Computed values

Q: What does r2SCAN, harmonic, at constant volume give for Cr3Si-type Nb$_3$Sb?
A: The harmonic heat capacity C$_V$ at 298 K (r2SCAN) is 94.0 J/(mol K).
In experiments on Nb0.75Sb0.25 (alloy, Pm-3n), the heat capacity is 24.45 J/(mol K) (300 K, heat-pulse calorimetry).

Q: What does r2SCAN+U give for orthorhombic Mn$_2$AcBa$_3$O$_8$ [Amm2]?
A: The distance to the convex hull is 0.0 meV/atom, the Fermi-level density of states is 0.04 per eV per atom, the bare linear specific-heat coefficient γ$_b$ is 1.3 mJ/(mol K²), the crystallographic density D$_x$ is 7.01 g/cc and the E$_{form}$ (SOC) is -2.832 eV per atom.